Computed values

When Ti4AlGaO2 in P-3m1 (2 + 2 superlattice) is calculated with BEEF-vdW, the volume is 13.1 Å^3/atom.
We ran DFT-r2SCAN on Mn4Pt15Sn in P4/mmm and found that its volume is 15.2 Å^3/atom.
When chalcopyrite AgAlTe2 is calculated with DFT-PBEsol, the volume is 29.9 Å^3/atom. Measurements on it find a volume of 29.31 Å³/atom (diffraction).
When Si in Ia-3 (at 6 GPa) is calculated with SG4, the volume is 16.7 Å^3/atom. When Si (Ia-3) at ambient pressure is measured, the volume is 18.26 Å³/atom (diffraction).
We ran DFT-HSE06 on HgSnS in Pmn21 and found that its volume is 29.1 Å^3/atom.
We ran r²SCAN-L on BeZnS2 in Pmn21 and found that its volume is 16.8 Å^3/atom.
When Mn2ZrTaO8 in Cmmm is calculated with r²SCAN+U, the volume is 11.1 Å^3/atom.
We ran rev-vdW-DF2 on Ge3In2Te6 in R-3m and found that its volume is 28.9 Å^3/atom.
When PdAl in P213 is calculated with DFT-PBEsol, the volume is 14.3 Å^3/atom.
We ran DFT-r2SCAN on C14 Ti2Ni3Si and found that its volume is 12.4 Å^3/atom.
We ran DFT-HSE06 on SrCa2LaNi in P4/mmm and found that its volume is 36.9 Å^3/atom.
When Ti3Ga2Al in Cmmm is calculated with DFT-r2SCAN, the volume is 15.6 Å^3/atom.
We ran BEEF-vdW on Al4PAsSb2 in I-4 and found that its volume is 26.0 Å^3/atom.
We ran DFT-r2SCAN on HgIrF6 in R-3 and found that its volume is 14.3 Å^3/atom.
When MgYPt2 in Fm-3m is calculated with DFT-PBEsol, the volume is 18.3 Å^3/atom.
We ran PET-OMat-S (machine-learned potential) on TiNb5Co3Ni3 in Imm2 and found that its volume is 14.2 Å^3/atom.
We ran PET-OMat-S (machine-learned potential) on HfTiMoCu in F-43m and found that its volume is 16.4 Å^3/atom.
We ran DFT-r2SCAN on Ca2InSbO6 in C2/m and found that its volume is 12.6 Å^3/atom.
We ran DFT-PBEsol on La2Lu2S4TeSe in C2 and found that its volume is 29.7 Å^3/atom.
We ran PBEsol+D3 on CsRbKP in F-43m and found that its volume is 33.0 Å^3/atom.
We ran DFT-r2SCAN on VRh4Pt4 in I4/mmm and found that its volume is 14.3 Å^3/atom.
We ran DFT (LDA) on CdTlSbTe in R3m and found that its volume is 34.8 Å^3/atom.
When CaLaPdZn2 in Imm2 (-1.2% biaxial strain in the (100) plane) is calculated with SevenNet-l3i5 (machine-learned potential), the volume is 22.7 Å^3/atom.
When Sr2CuNiCoFeN4 in I4/mmm is calculated with DFT-r2SCAN, the volume is 13.9 Å^3/atom.